First-principles data

compound & symmetry & functional & mean atomic volume [Å^3/atom] & measured \\
\hline
orthoferrite EuFeO$_3$ & Pnma & r2SCAN+U & 11.6 & volume = 11.57 Å³/atom (diffraction) \\
Nb$_2$B & I4/m & r2SCAN & 13.7 & - \\
C$_9$H$_9$Br$_3$ & P$\bar{1}$ & r2SCAN+rVV10 & 11.5 & volume = 11.92 Å³/atom (118 K, diffraction) \\
BrI & Cmcm & r2SCAN+D3(BJ) & 37.2 & - \\